Calculated properties

Compound	Space group	Functional	CP (r²SCAN, T = 300 K) [J/(mol K)]	measured
NbBeB	I41md	r2SCAN, quasi-harmonic to first order, at constant pressure, with the electrons' part, if any	48.9	-
Li4TiGeO6	Cm	r2SCAN, quasi-harmonic to first order, at constant pressure, with the electrons' part, if any	218	-
Li2Tm2Zn15	R-3m	r2SCAN, quasi-harmonic to first order, at constant pressure, with the electrons' part, if any	466	-
KW2O6	P4/mmm	r2SCAN, quasi-harmonic to first order, at constant pressure, with the electrons' part, if any	173.7	-
CaZnSbH	P4/nmm	r2SCAN, quasi-harmonic to first order, at constant pressure, with the electrons' part, if any	82.4	-
o-hafnium dioxide (HfO2)	Pca2_1	r2SCAN, quasi-harmonic to first order, at constant pressure	57.6	HfO2 (P21/c): heat capacity 60.3 J/(mol K) (298.15 K, evaluated compilation)
NpS2	Fm-3m	r2SCAN, quasi-harmonic to first order, at constant pressure	71.1	-
Ba2LaSbO6	R-3	r2SCAN, quasi-harmonic to first order, at constant pressure	211	-
KMgBO3	P2_13	r2SCAN, quasi-harmonic to first order, at constant pressure, with the electrons' part, if any	106.2	-
NaIn	Fd-3m	r2SCAN, quasi-harmonic to first order, at constant pressure, with the electrons' part, if any	51.2	-
zincblende magnesium selenide (MgSe)	-	r2SCAN+rVV10, quasi-harmonic to first order, at constant pressure	46.0	MgSe (rock salt, Fm-3m): heat capacity 47.98 J/(mol K) (298 K)
half-Heusler YPdSb	-	r2SCAN, quasi-harmonic to first order, at constant pressure, with the electrons' part, if any	73.5	-